When N on the Si site in wurtzite-derived zinc silicon nitride is calculated with r²SCAN with HSE06 band edges, the zero-phonon transition energy for electron capture by the q = +1 defect is 2.69 eV, the lattice reorganization energy λ (e⁻ capture, initial q = +1) is 2.35 eV, the average phonon energy for electron capture in charge state +1 is 46 meV, the S (Huang–Rhys, lower bound) for e⁻ capture at q = +1 is 51.0 and the configuration-coordinate crossing-point barrier for electron capture by the +1 charge state is 0.01 eV.
We ran r²SCAN+rVV10 on Ag2SiS3 (001) [P2_1/c] covered by RbCl (100) [Fm-3m] and found that its ideal work of separation is 0.347 J/m², its minimum atom–atom distance between film and substrate is 2.62 Å and its interface dipole Δ is -0.795 eV.
When Zr3Co4Ge2Si2 (Immm) is calculated with r2SCAN, the density is 7.39 g/cm³, the energy above the convex hull of competing phases is -11 meV/atom, the E_coh is 5.55 eV per atom and the N(E_F) is 0.41 per eV per atom.
We ran HSE12 on orthorhombic tungsten vanadium silicide (WV2Si6) (C222) and found that its near-Fermi-level density of states (DOS, window half-width ≈ 0.2 eV) is 0.151 states/eV per atom.
When Cs2SO4 (Pnma) is calculated with revTPSS, the mean atomic volume is 20.9 Å³/atom. When Cs2SO4 (Pnma) is measured, the volume is 20.00 Å³/atom (diffraction).
When RuNi2Al3 (P4/mmm) is calculated with SOGGA, the near-Fermi-level density of states (DOS, window half-width ≈ 0.4 eV) is 0.403 states/eV per atom.
We ran r²SCAN with HSE06 band edges on interstitial Ta in SnTa2O6 (C2/c) and found that its number of singly occupied orbitals in the +5 charge state is 0.00, its number of singly occupied orbitals in the +4 charge state is 1, its number of singly occupied orbitals in the +3 charge state is 0.00 and its number of singly occupied orbitals in the 0 charge state is 1.
When orthorhombic cesium lithium lanthanum telluride (CsLiLa2Te4) (Cmcm) is calculated with r²SCAN+rVV10, the average atomic basin volume of cesium from Bader analysis is 39.1 Å3, the average atomic basin volume of lithium from Bader analysis is 3.9 Å3, the average atomic basin volume of lanthanum from Bader analysis is 24.1 Å3 and the average atomic basin volume of tellurium from Bader analysis is 52.0 Å3.
We ran PBEsol+DMFT on rhombohedral nickel zirconium titanium oxide (Ni2ZrTiO6) (R3) and found that its maximum PM-phase persistent d-shell moment is 1.871 μB and its largest instantaneous d-electron local moment is 1.908 μB.
We ran LDA on monoclinic Cl4NaOTa (C2) ((100) biaxial strain, ε = -0.8%) and found that its calculated E_g (direct) is 2.568 eV.
We ran vdW-DF-cx on tetragonal K4SeTe (P4/mmm) (in the Rb4TeSe lattice) and found that its minimum optical phonon frequency ω_min at the Γ point (imaginary modes negative) is 54.21 cm⁻¹.
We ran PBE0 on rhombohedral AsBeK2PRb2 (R3m) and found that its bulk modulus K is 17 GPa.